r²SCAN predicts that Au5Cs8At in #82 has a hull distance of 28 meV atom⁻¹, a total DOS at the Fermi energy of 0.85 per eV per atom, a Sommerfeld parameter γ from the bare DOS at E_F of 28.1 mJ/(mol K²), a crystallographic density D_x of 5.65 g/cm³ and a formation energy E_f calculated with spin–orbit coupling (SOC) of -0.419 eV per atom.

r²SCAN predicts that Al2TiGe in #139 has a hull distance of 25 meV atom⁻¹, an energy of cohesion of 4.32 eV per atom, a total DOS at the Fermi energy of 0.44 per eV per atom, a Sommerfeld parameter γ from the bare DOS at E_F of 4.20 mJ/(mol K²) and a crystallographic density D_x of 4.67 g/cm³.

r2SCAN+U gives mullite-type Mn2LaO5 a vibrational entropy at 50 K of 6.4 J/(mol K), a vibrational entropy at 100 K of 28.8 J/(mol K), a vibrational entropy at 200 K of 86.4 J/(mol K), a vibrational entropy at 298 K of 140.0 J/(mol K), a vibrational entropy at 600 K of 259.2 J/(mol K) and a vibrational entropy at 1000 K of 356.0 J/(mol K).

PBEsol+DMFT gives VHf3N4 in #187 (on the lattice of Hf3NbN4) an electronic specific-heat coefficient γ of 18.576 mJ/(mol K²).

r²SCAN predicts that TiFe6Ge6 in P6/mmm has a hull distance of 7 meV atom⁻¹, an energy of cohesion of 4.45 eV per atom, a total DOS at the Fermi energy of 0.16 per eV per atom, a Sommerfeld parameter γ from the bare DOS at E_F of 4.8 mJ/(mol K²) and a crystallographic density D_x of 7.70 g/cm³.

r²SCAN predicts that MgPdAuGa in Pmmm has a hull distance of 99 meV atom⁻¹, an energy of cohesion of 3.55 eV per atom, a total DOS at the Fermi energy of 0.28 per eV per atom, a Sommerfeld parameter γ from the bare DOS at E_F of 2.64 mJ/(mol K²), a crystallographic density D_x of 10.39 g/cm³ and a formation energy E_f calculated with spin–orbit coupling (SOC) of -0.539 eV per atom.

r2SCAN+rVV10 gives MgBaSe2 in #62 a C_V at 50 K of 40.8 J/(mol K), a C_V at 100 K of 72.4 J/(mol K), a C_V at 200 K of 90.8 J/(mol K), a C_V at 298 K of 95.6 J/(mol K), a C_V at 600 K of 98.8 J/(mol K) and a C_V at 1000 K of 99.2 J/(mol K).

r²SCAN gives Sn4Pd in #125 a hull distance of 73 meV atom⁻¹, an energy of cohesion of 3.56 eV per atom, a total DOS at the Fermi energy of 0.43 per eV per atom, a Sommerfeld parameter γ from the bare DOS at E_F of 5.05 mJ/(mol K²), a crystallographic density D_x of 7.93 g/cm³ and a formation energy E_f calculated with spin–orbit coupling (SOC) of -0.124 eV per atom. Measurements on Sn4Pd (Aea2) find a Sommerfeld coefficient of 4 mJ/(mol K²) (from the low-temperature heat capacity, on a single crystal). Measurements on Sn4Pd (Ccce) find a formation enthalpy of -135 kJ/mol.

r2SCAN+rVV10 gives melt-quenched amorphous Si0.51Ca0.22B0.14Al0.13O1.65 (remark: a learned potential made the glass) a phonon entropy S_ph (T = 300 K) of 1.85 k_B per atom and a vibrational zero-point energy of 98.2 meV atom⁻¹.

r2SCAN+rVV10 gives melt-quenched amorphous Se0.43Te0.22Sb0.19Ge0.16 (remark: a learned potential made the glass) a phonon entropy S_ph (T = 300 K) of 5.34 k_B per atom and a vibrational zero-point energy of 23.2 meV atom⁻¹.

r²SCAN gives Sc4PS3 in #139 a hull distance of 0.0 meV atom⁻¹, an energy of cohesion of 5.59 eV per atom, a total DOS at the Fermi energy of 0.40 per eV per atom, a Sommerfeld parameter γ from the bare DOS at E_F of 7.52 mJ/(mol K²) and a crystallographic density D_x of 3.54 g/cm³.

r²SCAN predicts that ScBiO4 in #13 has a vibrational entropy at 50 K of 6.6 J/(mol K), a vibrational entropy at 100 K of 26.4 J/(mol K), a vibrational entropy at 200 K of 73.8 J/(mol K), a vibrational entropy at 298 K of 115.2 J/(mol K), a vibrational entropy at 600 K of 206.4 J/(mol K) and a vibrational entropy at 1000 K of 279.6 J/(mol K).

r²SCAN gives RhGaCa2O5 in #36 a vibrational entropy at 50 K of 7.2 J/(mol K), a vibrational entropy at 100 K of 35.1 J/(mol K), a vibrational entropy at 200 K of 105.3 J/(mol K), a vibrational entropy at 298 K of 168.3 J/(mol K), a vibrational entropy at 600 K of 304.2 J/(mol K) and a vibrational entropy at 1000 K of 414.0 J/(mol K).

PBEsol+DMFT gives Co2Mn2TiZr in #115 (2 + 2 superlattice) an electronic specific-heat coefficient γ of 38.970 mJ/(mol K²).

r2SCAN, quasi-harmonic to first order, at constant pressure, with the electrons' part, if any predicts that MgPd2 in Pnma has a r2SCAN-calculated heat capacity Cp at 300 K of 72.6 J/(mol K).

r²SCAN predicts that Ga5P4As in I-4m2 has a softest optical mode frequency at q = 0 (negative if unstable) of 69.96 cm^-1, an average linear thermal expansion coefficient at 300 K of 4.836 10⁻⁶/K, a Grüneisen constant γ at 300 K of 0.695, a C_p at 300 K of 220.8 J/(mol K) and a S at 298.15 K of 274.3 J/(mol K).

PBEsol gives half-Heusler NiTiGe an average linear thermal expansion coefficient at 300 K of 7.999 10⁻⁶/K, a Grüneisen constant γ at 300 K of 1.499, a C_p at 300 K of 68.31 J/(mol K) and a S at 298.15 K of 76.26 J/(mol K).

r²SCAN gives ZnRh2Hf in #123 a hull distance of 19 meV atom⁻¹, an energy of cohesion of 5.56 eV per atom, a total DOS at the Fermi energy of 0.13 per eV per atom, a Sommerfeld parameter γ from the bare DOS at E_F of 1.24 mJ/(mol K²), a crystallographic density D_x of 12.44 g/cm³ and a formation energy E_f calculated with spin–orbit coupling (SOC) of -0.883 eV per atom.

r²SCAN predicts that AgTi2HfN in #123 has a hull distance of 77 meV atom⁻¹, an energy of cohesion of 5.52 eV per atom, a total DOS at the Fermi energy of 0.42 per eV per atom, a Sommerfeld parameter γ from the bare DOS at E_F of 4.90 mJ/(mol K²), a crystallographic density D_x of 8.69 g/cm³ and a formation energy E_f calculated with spin–orbit coupling (SOC) of -0.844 eV per atom.

r²SCAN predicts that IrLaCN in #129 has a hull distance of 192 meV atom⁻¹, an energy of cohesion of 6.47 eV per atom, a total DOS at the Fermi energy of 0.26 per eV per atom, a Sommerfeld parameter γ from the bare DOS at E_F of 2.48 mJ/(mol K²), a crystallographic density D_x of 10.74 g/cm³ and a formation energy E_f calculated with spin–orbit coupling (SOC) of -0.600 eV per atom.

r2SCAN+DMFT at 600 K with a fixed double counting gives PtTiSi in #62 a smaller of the magnetic-ion shares of the valence and conduction band edge states in DMFT, taken as 0 when no gap exists or a wide band sets it of 0.00 % and an electronic heat capacity coefficient by DMFT of 1.11 mJ/(mol K²).

r2SCAN+U gives K3Mn2O8 in R-3m a hull distance of 41 meV atom⁻¹, a total DOS at the Fermi energy of 0.29 per eV per atom, a Sommerfeld parameter γ from the bare DOS at E_F of 9.0 mJ/(mol K²) and a crystallographic density D_x of 2.95 g/cm³.

PBEsol+DMFT predicts that the (110) Al5Cu3NiCo surface in #99 (6.2 Å film) has an electronic specific-heat coefficient γ of 17.29 mJ/(mol K²).

PBEsol+DMFT gives Co2BaGeP in #107 an electronic specific-heat coefficient γ of 7.915 mJ/(mol K²).

r²SCAN gives Ru7TiO16 in #71 a C_V at 50 K of 38 J/(mol K), a C_V at 100 K of 142 J/(mol K), a C_V at 200 K of 331 J/(mol K), a C_V at 298 K of 439 J/(mol K), a C_V at 600 K of 550 J/(mol K) and a C_V at 1000 K of 581 J/(mol K).

r2SCAN, harmonic gives Li3TeF in #221 a r2SCAN ratio of the top to the bottom of the first phonon gap (1 if gapless) of 1.28, a r2SCAN zero-point vibrational energy of 39.9 meV atom⁻¹, a lattice vibrational entropy (r2SCAN, T = 298 K) of 141.5 J/(mol K) and a frequency of the octahedral rotation mode with the r²SCAN functional (negative means imaginary) of 170 cm^-1.

r²SCAN gives a-W0.54Ta0.38Ir0.08 (remark: a learned potential made the glass; some cells are partly ordered) a phonon entropy S_ph (T = 300 K) of 4.68 k_B per atom and a vibrational zero-point energy of 24.5 meV atom⁻¹.

r²SCAN predicts that NiCoAs2 in #164 has a hull distance of 43 meV atom⁻¹, an energy of cohesion of 4.00 eV per atom, a total DOS at the Fermi energy of 0.57 per eV per atom, a Sommerfeld parameter γ from the bare DOS at E_F of 5.44 mJ/(mol K²) and a crystallographic density D_x of 8.06 g/cm³.

r2SCAN+rVV10 gives Bi6CaSr in #123 a hull distance of 48 meV atom⁻¹, an energy of cohesion of 2.89 eV per atom, a total DOS at the Fermi energy of 0.41 per eV per atom, a Sommerfeld parameter γ from the bare DOS at E_F of 7.84 mJ/(mol K²), a crystallographic density D_x of 9.28 g/cm³ and a formation energy E_f calculated with spin–orbit coupling (SOC) of -0.456 eV per atom.

r²SCAN predicts that Pt2RhB in #59 has a hull distance of 73 meV atom⁻¹, an energy of cohesion of 5.96 eV per atom, a total DOS at the Fermi energy of 0.61 per eV per atom, a Sommerfeld parameter γ from the bare DOS at E_F of 5.76 mJ/(mol K²), a crystallographic density D_x of 16.01 g/cm³ and a formation energy E_f calculated with spin–orbit coupling (SOC) of -0.191 eV per atom.

r2SCAN+rVV10 predicts that BTe in #166 has a C_V at 50 K of 10.0 J/(mol K), a C_V at 100 K of 20.0 J/(mol K), a C_V at 200 K of 31.2 J/(mol K), a C_V at 298 K of 38.0 J/(mol K), a C_V at 600 K of 45.8 J/(mol K) and a C_V at 1000 K of 48.4 J/(mol K).

r2SCAN, harmonic, at constant volume gives MgY2Ge2 in #127 a C_v (r2SCAN, harmonic, T = 298 K) of 118.0 J/(mol K).